DFT results

Within HSE06, trigonal Cs$_{3}$F$_{9}$NpRb$_{2}$ (space group P$\bar{3}$m1) is found to have a calculated E$_{g}$ of 4.20 eV.
Within r²SCAN+rVV10, AgCuHgSnTe4 (space group I-4) (at 300 K) is found to have a frequency at 50% cumulative lattice thermal conductivity for 100 nm grains of 25 cm^-1 and a frequency at 90% cumulative lattice thermal conductivity for 100 nm grains of 71 cm^-1.
cubic HfV$_{4}$W (space group F$\bar{4}$3m) was studied in r2SCAN, where its mass density equals 10.4 g/cc.
tetragonal CrPd$_{5}$Se (space group P4/mmm) was studied in r2SCAN, where its number of 3d electrons per chromium atom in filled states equals 4.8, its normalized first moment of the occupied Cr 3d projected density of states about E$_{F}$ equals -1.55 eV, its number of 4d electrons per palladium atom in filled states equals 9.3, its normalized first moment of the occupied Pd 4d projected density of states about E$_{F}$ equals -2.95 eV, its number of 4p electrons per selenium atom in filled states equals 4.2 and its normalized first moment of the occupied Se 4p projected density of states about E$_{F}$ equals -5.70 eV.
Al on Hf's site in Hf3TiO8 (space group P-1) (site 2i at 0.22 0.29 0.48) was studied in r²SCAN with HSE06 band edges, where its (-/+) defect level above the top of the valence band equals 1.12 eV and its (-/+) defect level below the bottom of the conduction band equals 3.46 eV.
tetragonal Cl$_{2}$F$_{5}$Hg$_{2}$K$_{3}$ (space group I4/mmm) was studied in r2SCAN, where its average Bader volume per K atom equals 21.2 Å^3, its average Bader volume per Hg atom equals 17.6 Å^3, its average Bader volume per Cl atom equals 35.8 Å^3 and its average Bader volume per F atom equals 16.0 Å^3.
Within r2SCAN, the (10$\bar{1}$1) surface of rhombohedral Cu$_{2}$Mg$_{2}$Sn$_{2}$Sr (space group R$\bar{3}$m) (film thickness 11.5 Å) is found to have a density of states within about 0.2 eV of the Fermi energy of 0.331 states/eV per atom.
monoclinic F$_{4}$GeMg (space group C2) was studied in HSE06, where its high-frequency dielectric constant equals 2.35, its n equals 1.53, its linear birefringence equals 0.047, its below-bandgap Fresnel reflectance equals 0.044 and its electronic polarisability equals 6.09 Å³ per formula unit.
Within r²SCAN+rVV10, non-crystalline (La$_{2}$O$_{3}$)$_{0.536}$(HfO$_{2}$)$_{0.4}$(Ta$_{2}$O$_{5}$)$_{0.064}$ (remark: a learned potential made the glass) is found to have a high-frequency dielectric constant of 4.32 and a static dielectric constant of 26.0.
Within r2SCAN, the (10-11) surface of Nb2GaC MAX phase (space group P63/mmc) (ending in Ga over Nb) is found to have a vacuum work function of 4.06 eV.
Within r2SCAN, tetragonal La$_{2}$MgSi$_{3}$Zn$_{4}$ (space group P$\bar{4}$m2) is found to have a volume per atom of 19.2 Å3/atom.
Within PET-MAD-S 1.6 (machine-learned potential), cubic Pt$_{3}$Sn (space group Fm$\bar{3}$m) is found to have a ΔE$_{f}$ of -0.24 eV/atom. Measurements on Pt3Sn (Pm-3m) find a formation enthalpy of -200.8 kJ/mol (298 K, direct calorimetry).
tetragonal AgIn$_{5}$Se$_{4}$Te$_{4}$ (space group P$\bar{4}$2m) was studied in r2SCAN (remark: By 300 K the gap moves by over half of itself, which is too much for a theory of second order), where its hole Fröhlich mass equals 1.3 m_e and its m$_{e}$* (Fröhlich model) equals 0.11 m_e.
Within HSE06+D3, orthorhombic Er$_{2}$S$_{2}$Te (space group Immm) (remark: 4f levels left out) is found to have a calculated E$_{g}$ of 2.37 eV.
Within r²SCAN+rVV10, RbPdAsS4 (space group I4/mcm) is found to have a shortest As–S distance of 2.18 angstrom, a shortest Pd–S distance of 2.34 angstrom and a shortest Rb–S distance of 3.42 angstrom.
Within r²SCAN and HSE06, hexagonal CaCoOS (space group P6$_{3}$mc) is found to have a largest thickness-shear coupling k² of 2.8 %, a maximum effective transverse piezoelectric coefficient e$_{31}$,f of 0.55 C/m² and an energy-harvesting figure of merit FOM_max of 3.1 GPa.
Within r2SCAN, the (121) surface of tetragonal GaO$_{6}$Sr$_{2}$Ta (space group I4/m) is found to have a valence band maximum below the vacuum level of 5.52 eV.
Within r²SCAN+rVV10, EuAl2Se2S2 (space group Cccm) is found to have a conduction-band density-of-states effective mass of 0.47 m_e, a 300 K effective density of conduction-band states N$_{C}$ of 8e+18 cm⁻³, a spacing of the two lowest conduction bands in the spin channel of the CBM of 0.32 eV, an exchange splitting between the conduction band minima of the two spin channels of 0.38 eV, an effective hole mass for density of states calculations of 30 m_e and a valence band effective density of states N$_{v}$ at 300 K of 4.1e+21 cm⁻³.
Within optB88-vdW, the (101) surface of tetragonal Mo$_{4}$Ta$_{3}$ (space group I4/mmm) (film thickness 9.5 Å) (remark: doubtful: it includes the strain energy of another functional's geometry) is found to have a surface energy of 3.58 J/m2.
monoclinic PbSi$_{5}$ (space group C2/m) (-1.2% isotropic strain within the (001) plane) was studied in PBEsol, where its minimum optical phonon frequency ω$_{min}$ at the Γ point (imaginary modes negative) equals 33.51 cm^-1.
Within r²SCAN+rVV10, triclinic C$_{11}$H$_{13}$N$_{3}$O$_{8}$ (space group P$\bar{1}$) is found to have an energy above the hull (EAH) of 190 meV atom⁻¹, a cohesive energy of 4.89 eV/atom and a mass density of 1.67 g/cc.
Within r2SCAN, tetragonal AlPt$_{12}$Sn$_{3}$ (space group P4/mmm) is found to have a shortest Pt–Al distance of 2.74 angstrom, a nearest-neighbour spacing d(Pt–Pt) of 2.74 angstrom and a shortest Pt–Sn distance of 2.82 angstrom.
Hole transport in hexagonal Bi$_{2}$Ge$_{3}$O$_{9}$ (space group P6$_{3}$/m) was studied in r²SCAN + spin-orbit coupling, where its (S²σ/τ)_max at T = 300 K equals 5.4 ×10¹⁰ W/(m K² s), its (S²σ/τ)_max at T = 600 K equals 14 ×10¹⁰ W/(m K² s) and its (S²σ/τ)_max at T = 900 K equals 20 ×10¹⁰ W/(m K² s).
Within r²SCAN+U, a random mixed crystal of LaV$_{0.125}$Sc$_{0.875}$O$_{3}$ (space group Pnma) is found to have a ΔH$_{mix}$ of 3.1 meV atom⁻¹, a regular solution parameter Ω of 0.140 eV per shared site, a mass density of 5.86 g/cc and a relative volume of mixing ΔV$_{mix}$/V$_{Vegard}$ of 0.1 %.
Within r2SCAN, monoclinic As$_{5}$SSc$_{6}$ (space group C2/m) is found to have a color coordinate L* of 69, an a* value of -1, a color parameter b* of 1 and a CIELAB chroma C* of 1.
rhombohedral Cu$_{8}$HfIn$_{3}$ (space group R3m) was studied in r2SCAN, where its ΔE$_{f}$ equals -0.11 eV/atom.
Sc4Pt2Au (space group R-3m) was studied in r2SCAN, where its resistivity × MFP, worst axis equals 19.0 ×10⁻¹⁶ Ω m².
Wadsley–Roth Nb$_{9}$O$_{25}$P (space group I$\bar{4}$) was studied in HSE06, where its high-frequency dielectric constant equals 4.59, its n equals 2.14, its linear birefringence equals 0.012, its below-bandgap Fresnel reflectance equals 0.132 and its electronic polarisability equals 61.1 Å³ per formula unit.
linarite (CuH$_{2}$O$_{6}$PbS) was studied in r²SCAN+U+rVV10, where its V$_{zz}$(Pb) equals -25.8 ×10²¹ V/m², its EFG asymmetry parameter η at the Pb site equals 0.22, its V$_{zz}$(Cu) equals -12.1 ×10²¹ V/m², its EFG asymmetry parameter η at the Cu site equals 0.04, its absolute value of eQV_zz/h at the copper nucleus equals 64.6 MHz and its highest zero-field quadrupole resonance frequency of the Cu nuclei equals 32.3 MHz.
triclinic C$_{16}$H$_{20}$CuN$_{14}$ (space group P$\bar{1}$) was studied in r²SCAN+rVV10 shifted to the HSE06 gap, where its E$_{onset}$ (direct absorption, α = 1/μm) equals 4.02 eV, its calculated E$_{onset}$ − E$_{g}$ equals 0.27 eV, its E$_{onset}$ (direct absorption, α = 10/μm) equals 4.49 eV, its direct absorption coefficient at 589 nm equals 0.00 per μm and its theoretical maximum power conversion efficiency of a 0.5 μm thick solar cell from direct absorption equals 0.1 %.
orthorhombic Cd$_{2}$O$_{4}$Sn (+2.4% isotropic strain within the (100) plane) was studied in DD-r²SCANH, where its calculated E$_{g}$^dir equals 2.703 eV.
monoclinic CsO$_{8}$P$_{2}$W (space group C2/m) was studied in r²SCAN+U, where its calculated E$_{g}$ equals 1.84 eV.